At the DFT-PBEsol level, B1 YAs shows an average DOS within approximately ±0.2 eV of the Fermi level of 0.116 states/eV per atom, a ħω_p (directional average) of 2.534 eV and an orientationally averaged ρλ figure of merit of 56.01 10⁻¹⁶ Ω m². According to DFT-PBEsol, RhO2 (P42/mnm) (on the lattice of IrO2) has an average DOS within approximately ±0.2 eV of the Fermi level of 0.633 states/eV per atom. At the DFT-PBE level, Nb2BAs (P63/mmc) shows an average DOS within approximately ±0.2 eV of the Fermi level of 0.300 states/eV per atom. At the DFT (LDA) level, hcp Ru (P63/mmc) shows an average DOS within approximately ±0.2 eV of the Fermi level of 0.742 states/eV per atom and a mean Fermi speed of 7.227 10⁵ m/s. According to DFT-PBEsol, MnP-type FeAs (Pnma) (-1.6% biaxial strain in the (001) plane) (remark: doubtful) has an average DOS within approximately ±0.2 eV of the Fermi level of 0.314 states/eV per atom and a total energy per atom referenced to zero strain of 6.717 meV/atom. According to DFT-PBEsol, HfNi2Si2 (I4/mmm) (biaxial ε∥ = +2%, (001) plane) has an average DOS within approximately ±0.2 eV of the Fermi level of 0.478 states/eV per atom, a total energy per atom referenced to zero strain of 6.734 meV/atom and an avg. in-plane stress (+ = tension) of 4.212 GPa. According to DFT (LDA), Ti (Fm-3m) has an average DOS within approximately ±0.2 eV of the Fermi level of 1.667 states/eV per atom, a mean Fermi speed of 3.587 10⁵ m/s, a ħω_p (directional average) of 6.115 eV and an orientationally averaged ρλ figure of merit of 5.138 10⁻¹⁶ Ω m². In experiments on Ti (P63/mmc), the plasma energy is 2.52 eV (Drude fit by eye to infrared optical constants). At the DFT-r2SCAN level, a FeCo2(001) slab (Cmcm) (10.2-Å-thick slab) shows an average DOS within approximately ±0.2 eV of the Fermi level of 0.816 states/eV per atom, a spin polarization P close to the Fermi level of -68.75 % and a largest single-site spin moment (m_max) of 3.003 μB. At the DFT-r2SCAN level, RuMo3N4 (P-6m2) shows an average DOS within approximately ±0.2 eV of the Fermi level of 0.517 states/eV per atom. According to DFT-PBE, NiSi2 (P-3m1) has an average DOS within approximately ±0.2 eV of the Fermi level of 0.291 states/eV per atom and a mean Fermi speed of 9.724 10⁵ m/s. At the WC level, HgZnAs (F-43m) shows an average DOS within approximately ±0.2 eV of the Fermi level of 0.584 states/eV per atom and a mean Fermi speed of 7.157 10⁵ m/s. According to DFT (LDA), MgNiSb (F-43m) (constrained to the MgPdSb lattice) has an average DOS within approximately ±0.2 eV of the Fermi level of 0.537 states/eV per atom, a mean Fermi speed of 6.224 10⁵ m/s and a largest single-site spin moment (m_max) of 0.000 μB. According to DFT (LDA), TaCuNiAl (P4mm) has an average DOS within approximately ±0.2 eV of the Fermi level of 0.702 states/eV per atom and a mean Fermi speed of 4.547 10⁵ m/s. At the DFT-PBEsol level, a LaNi2Ge2(100) slab (I4/mmm) (8.3-Å-thick slab) shows an average DOS within approximately ±0.2 eV of the Fermi level of 0.651 states/eV per atom. According to RPBE, RuNi (R-3m) has an average DOS within approximately ±0.2 eV of the Fermi level of 1.482 states/eV per atom and a mean Fermi speed of 3.374 10⁵ m/s. According to DFT-PBE, a CoNiCu(110) slab (I4mm) (3.5-Å-thick slab) has an average DOS within approximately ±0.2 eV of the Fermi level of 1.050 states/eV per atom, a spin polarization P close to the Fermi level of -63.27 % and a largest single-site spin moment (m_max) of 1.857 μB. At the DFT-PBEsol level, epsilon-Ni3N shows an average DOS within approximately ±0.2 eV of the Fermi level of 0.559 states/eV per atom. According to LAK, KTaSe3 (Pm-3m) has an average DOS within approximately ±0.2 eV of the Fermi level of 0.368 states/eV per atom. According to DFT-PBE, TiRh (Pm-3m) (constrained to the FeRh lattice) has an average DOS within approximately ±0.2 eV of the Fermi level of 1.318 states/eV per atom, a mean Fermi speed of 3.736 10⁵ m/s, an elastic stiffness coefficient c11 of 221.1 GPa, an elastic stiffness coefficient c12 of 316.1 GPa and an elastic stiffness coefficient c44 of 87.20 GPa. At the DFT-PBE level, A15 V3Ir (Pm-3n) shows an average DOS within approximately ±0.2 eV of the Fermi level of 0.661 states/eV per atom. At the r2SCAN+rVV10 level, Fe2ZrSi2 (I4/mmm) shows an average DOS within approximately ±0.2 eV of the Fermi level of 0.556 states/eV per atom. At the DFT (LDA) level, Ni3Ge (Pm-3m) (constrained to the Ni3Sn lattice) (remark: doubtful: the average over energy may be far from the value at the Fermi level itself, and can even change the other way) shows an average DOS within approximately ±0.2 eV of the Fermi level of 0.664 states/eV per atom. At the DFT (LDA) level, hcp Hf (P63/mmc) shows an average DOS within approximately ±0.2 eV of the Fermi level of 0.804 states/eV per atom. At the DFT-PBEsol level, AlB2-type YB2 (P6/mmm) (at 12 GPa) shows an average DOS within approximately ±0.2 eV of the Fermi level of 0.348 states/eV per atom, a mean Fermi speed of 5.724 10⁵ m/s, a ħω_p (directional average) of 5.436 eV, an unscreened plasma energy in the basal plane of 5.701 eV, an intraband plasma energy for polarisation parallel to the c axis of 4.862 eV and an orientationally averaged ρλ figure of merit of 10.65 10⁻¹⁶ Ω m². According to DFT-r2SCAN, hcp Y (at 4.5 gigapascals) has an average DOS within approximately ±0.2 eV of the Fermi level of 1.757 states/eV per atom, a mean Fermi speed of 2.969 10⁵ m/s, a ħω_p (directional average) of 4.328 eV, an unscreened plasma energy in the basal plane of 3.563 eV, an intraband plasma energy for polarisation parallel to the c axis of 5.551 eV and an orientationally averaged ρλ figure of merit of 9.940 10⁻¹⁶ Ω m². According to DFT-PBEsol, Hf2ZrCN2 (Imm2) has an average DOS within approximately ±0.2 eV of the Fermi level of 0.258 states/eV per atom. According to AM05, Sc2BC2 (I4/mmm) has an average DOS within approximately ±0.2 eV of the Fermi level of 0.363 states/eV per atom. According to DFT-PBE, fcc VH2 (biaxial ε∥ = -1%, (001) plane) has an average DOS within approximately ±0.2 eV of the Fermi level of 0.478 states/eV per atom, a mean Fermi speed of 3.402 10⁵ m/s, a ħω_p (directional average) of 5.028 eV, an unscreened plasma energy in the basal plane of 4.970 eV, an intraband plasma energy for polarisation parallel to the c axis of 5.143 eV and an orientationally averaged ρλ figure of merit of 7.167 10⁻¹⁶ Ω m². According to DFT-PBE, a (001) film of Cu2Sb (about 12 Å thick) has an average DOS within approximately ±0.2 eV of the Fermi level of 0.403 states/eV per atom. At the DFT-r2SCAN level, a two-dimensional (2D) nanosheet of VS2 (P-3m1) (3L) shows an average DOS within approximately ±0.2 eV of the Fermi level of 0.670 states/eV per atom. At the DFT (LDA) level, LiPdGa2 (Fm-3m) shows an average DOS within approximately ±0.2 eV of the Fermi level of 0.223 states/eV per atom, a mean Fermi speed of 10.80 10⁵ m/s, a GH of 31.86 GPa, a VRH Young's modulus of 86.74 GPa, an elastic stiffness coefficient c11 of 114.2 GPa and an elastic stiffness coefficient c12 of 99.12 GPa. According to DFT-PBEsol, NiAl (P-6m2) (constrained to the TiAl lattice) has an average DOS within approximately ±0.2 eV of the Fermi level of 0.739 states/eV per atom, a mean Fermi speed of 3.797 10⁵ m/s, a largest single-site spin moment (m_max) of 0.000 μB, a ħω_p (directional average) of 4.815 eV, an unscreened plasma energy in the basal plane of 3.988 eV and an intraband plasma energy for polarisation parallel to the c axis of 6.144 eV.